First-principles data

Within r²SCAN, BiLaO3 in R3c (temperature: 300 K) is found to have an a-axis lattice thermal conductivity of 2.7 W m⁻¹ K⁻¹, a κ_L,b of 2.7 W m⁻¹ K⁻¹ and a lattice part of the thermal conductivity along c of 2.4 W m⁻¹ K⁻¹. MgZnS2 in P3m1 (at 300 K) was studied in r²SCAN, where its a-axis lattice thermal conductivity equals 19 W m⁻¹ K⁻¹, its κ_L,b equals 19 W m⁻¹ K⁻¹ and its lattice part of the thermal conductivity along c equals 15 W m⁻¹ K⁻¹. Bi5Co5Nb4 in I-4 (temperature: 600 K) was studied in r²SCAN, where its κ_ph equals 3.6 W m⁻¹ K⁻¹, its lattice thermal conductivity without isotope scattering equals 3.6 W m⁻¹ K⁻¹, its lattice thermal conductivity at a crystallite size of 100 nm equals 2.4 W m⁻¹ K⁻¹, its lattice contribution to the thermal diffusivity equals 1.7 mm²/s, its volumetric heat capacity at constant volume equals 2.10 MJ/(m³ K) and its anharmonic phonon linewidth as a percentage of phonon frequency (weighted by heat capacity) equals 1.3. Within r²SCAN, Cu2SiSe3 in Cmc2_1 (temperature: 600 K) is found to have a κ_ph of 1.9 W m⁻¹ K⁻¹, a lattice thermal conductivity without isotope scattering of 1.9 W m⁻¹ K⁻¹, a lattice thermal conductivity at a crystallite size of 100 nm of 1.2 W m⁻¹ K⁻¹, a lattice contribution to the thermal diffusivity of 0.98 mm²/s, a volumetric heat capacity at constant volume of 1.96 MJ/(m³ K) and an anharmonic phonon linewidth as a percentage of phonon frequency (weighted by heat capacity) of 6.9. Within r2SCAN+U, beta-MnO2 in P42/mnm (at 300 K) is found to have a κ_ph of 64 W m⁻¹ K⁻¹, a lattice thermal conductivity without isotope scattering of 64 W m⁻¹ K⁻¹, a lattice thermal conductivity at a crystallite size of 100 nm of 34 W m⁻¹ K⁻¹, a lattice contribution to the thermal diffusivity of 21 mm²/s, a volumetric heat capacity at constant volume of 3.08 MJ/(m³ K) and an anharmonic phonon linewidth as a percentage of phonon frequency (weighted by heat capacity) of 0.60. When MnO2 (phase not stated) is measured, the thermal conductivity is 7.234 W/(m K) (298 K). Al2MnSeS3 in P1 (temperature: 300 K) was studied in r²SCAN, where its a-axis lattice thermal conductivity equals 8.1 W m⁻¹ K⁻¹, its κ_L,b equals 8.3 W m⁻¹ K⁻¹ and its lattice part of the thermal conductivity along c equals 9.8 W m⁻¹ K⁻¹. Within r²SCAN, TaY2LaO7 in Cmcm (temperature: 600 K) is found to have an a-axis lattice thermal conductivity of 2.2 W m⁻¹ K⁻¹, a κ_L,b of 2.0 W m⁻¹ K⁻¹ and a lattice part of the thermal conductivity along c of 2.9 W m⁻¹ K⁻¹. Ge2TeSe in Pmc2_1 (temperature: 300 K) was studied in r2SCAN+rVV10, where its κ_ph equals 2.0 W m⁻¹ K⁻¹, its lattice thermal conductivity without isotope scattering equals 2.0 W m⁻¹ K⁻¹, its lattice thermal conductivity at a crystallite size of 100 nm equals 1.8 W m⁻¹ K⁻¹, its lattice contribution to the thermal diffusivity equals 1.2 mm²/s, its volumetric heat capacity at constant volume equals 1.59 MJ/(m³ K) and its anharmonic phonon linewidth as a percentage of phonon frequency (weighted by heat capacity) equals 3.6. As measured, Ge2TeSe (alloy, R3m) has a thermal conductivity of 1 W/(m K) (300 K, less the electrons' part). Within r2SCAN+rVV10, SnAg2BaSe2S2 in C2 (temperature: 300 K) is found to have a κ_ph of 0.58 W m⁻¹ K⁻¹, a lattice thermal conductivity without isotope scattering of 0.59 W m⁻¹ K⁻¹, a lattice thermal conductivity at a crystallite size of 100 nm of 0.50 W m⁻¹ K⁻¹, a lattice contribution to the thermal diffusivity of 0.39 mm²/s, a volumetric heat capacity at constant volume of 1.50 MJ/(m³ K) and an anharmonic phonon linewidth as a percentage of phonon frequency (weighted by heat capacity) of 6.3. Ruddlesden–Popper Sn2Ba3O7 (temperature: 300 K) was studied in r²SCAN, where its a-axis lattice thermal conductivity equals 6.2 W m⁻¹ K⁻¹, its κ_L,b equals 6.2 W m⁻¹ K⁻¹ and its lattice part of the thermal conductivity along c equals 3.4 W m⁻¹ K⁻¹. Within r²SCAN, Tb2CuS2O14Te2 in P-1 (temperature: 600 K) is found to have an a-axis lattice thermal conductivity of 1.6 W m⁻¹ K⁻¹, a κ_L,b of 1.1 W m⁻¹ K⁻¹ and a lattice part of the thermal conductivity along c of 1.2 W m⁻¹ K⁻¹. Mg3SiO4F2 norbergite (temperature: 300 K) was studied in r²SCAN, where its a-axis lattice thermal conductivity equals 8.3 W m⁻¹ K⁻¹, its κ_L,b equals 9.0 W m⁻¹ K⁻¹ and its lattice part of the thermal conductivity along c equals 10 W m⁻¹ K⁻¹. Within r2SCAN+rVV10, Al2SeS2 in I4_1md (temperature: 300 K) is found to have an a-axis lattice thermal conductivity of 4.9 W m⁻¹ K⁻¹, a κ_L,b of 4.9 W m⁻¹ K⁻¹ and a lattice part of the thermal conductivity along c of 5.1 W m⁻¹ K⁻¹. YBO3 in R-3c (temperature: 600 K) was studied in r²SCAN, where its a-axis lattice thermal conductivity equals 3.4 W m⁻¹ K⁻¹, its κ_L,b equals 3.4 W m⁻¹ K⁻¹ and its lattice part of the thermal conductivity along c equals 3.2 W m⁻¹ K⁻¹. Within r2SCAN+U, Y2MnO8As in I-4m2 (temperature: 300 K) is found to have a κ_ph of 11 W m⁻¹ K⁻¹, a lattice thermal conductivity without isotope scattering of 11 W m⁻¹ K⁻¹, a lattice thermal conductivity at a crystallite size of 100 nm of 7.0 W m⁻¹ K⁻¹, a lattice contribution to the thermal diffusivity of 4.5 mm²/s, a volumetric heat capacity at constant volume of 2.35 MJ/(m³ K) and an anharmonic phonon linewidth as a percentage of phonon frequency (weighted by heat capacity) of 1.5. Ba3Al2P4 in Pnma (at 600 K) was studied in r2SCAN+rVV10, where its κ_ph equals 1.0 W m⁻¹ K⁻¹, its lattice thermal conductivity without isotope scattering equals 1.0 W m⁻¹ K⁻¹, its lattice thermal conductivity at a crystallite size of 100 nm equals 0.78 W m⁻¹ K⁻¹, its lattice contribution to the thermal diffusivity equals 0.67 mm²/s, its volumetric heat capacity at constant volume equals 1.50 MJ/(m³ K) and its anharmonic phonon linewidth as a percentage of phonon frequency (weighted by heat capacity) equals 4.2. WCoSmNaO6 in P2_1 (temperature: 600 K) was studied in r2SCAN+U, where its a-axis lattice thermal conductivity equals 2.2 W m⁻¹ K⁻¹, its κ_L,b equals 2.3 W m⁻¹ K⁻¹ and its lattice part of the thermal conductivity along c equals 1.9 W m⁻¹ K⁻¹. MgB2O4 in C2/c (at 600 K) was studied in r²SCAN, where its κ_ph equals 10 W m⁻¹ K⁻¹, its lattice thermal conductivity without isotope scattering equals 11 W m⁻¹ K⁻¹, its lattice thermal conductivity at a crystallite size of 100 nm equals 8.7 W m⁻¹ K⁻¹, its lattice contribution to the thermal diffusivity equals 2.4 mm²/s, its volumetric heat capacity at constant volume equals 4.31 MJ/(m³ K) and its anharmonic phonon linewidth as a percentage of phonon frequency (weighted by heat capacity) equals 2.2. Within r²SCAN, ScGeSbO6 in P4_2nm (temperature: 300 K) is found to have an a-axis lattice thermal conductivity of 19 W m⁻¹ K⁻¹, a κ_L,b of 19 W m⁻¹ K⁻¹ and a lattice part of the thermal conductivity along c of 22 W m⁻¹ K⁻¹. Cu2Te2O5Br2 in P-4 (temperature: 300 K) was studied in r²SCAN, where its a-axis lattice thermal conductivity equals 0.70 W m⁻¹ K⁻¹, its κ_L,b equals 0.70 W m⁻¹ K⁻¹ and its lattice part of the thermal conductivity along c equals 1.0 W m⁻¹ K⁻¹. Within r2SCAN+rVV10, Ba2P2Se6 in P2_1/c (temperature: 600 K) is found to have an a-axis lattice thermal conductivity of 0.53 W m⁻¹ K⁻¹, a κ_L,b of 0.48 W m⁻¹ K⁻¹ and a lattice part of the thermal conductivity along c of 0.72 W m⁻¹ K⁻¹. Hf2YF11 in Ibam (temperature: 300 K) was studied in r²SCAN, where its κ_ph equals 1.4 W m⁻¹ K⁻¹, its lattice thermal conductivity without isotope scattering equals 1.4 W m⁻¹ K⁻¹, its lattice thermal conductivity at a crystallite size of 100 nm equals 1.3 W m⁻¹ K⁻¹, its lattice contribution to the thermal diffusivity equals 0.58 mm²/s, its volumetric heat capacity at constant volume equals 2.43 MJ/(m³ K) and its anharmonic phonon linewidth as a percentage of phonon frequency (weighted by heat capacity) equals 6.9. Sr2ZnP2 in Ibam (at 600 K) was studied in r2SCAN+rVV10, where its κ_ph equals 1.5 W m⁻¹ K⁻¹, its lattice thermal conductivity without isotope scattering equals 1.5 W m⁻¹ K⁻¹, its lattice thermal conductivity at a crystallite size of 100 nm equals 1.2 W m⁻¹ K⁻¹, its lattice contribution to the thermal diffusivity equals 0.90 mm²/s, its volumetric heat capacity at constant volume equals 1.65 MJ/(m³ K) and its anharmonic phonon linewidth as a percentage of phonon frequency (weighted by heat capacity) equals 5.2. Within r²SCAN, CdK6O4 in P6_3mc (temperature: 300 K) is found to have a κ_ph of 1.6 W m⁻¹ K⁻¹, a lattice thermal conductivity without isotope scattering of 1.6 W m⁻¹ K⁻¹, a lattice thermal conductivity at a crystallite size of 100 nm of 1.3 W m⁻¹ K⁻¹, a lattice contribution to the thermal diffusivity of 0.80 mm²/s, a volumetric heat capacity at constant volume of 1.96 MJ/(m³ K) and an anharmonic phonon linewidth as a percentage of phonon frequency (weighted by heat capacity) of 5.9.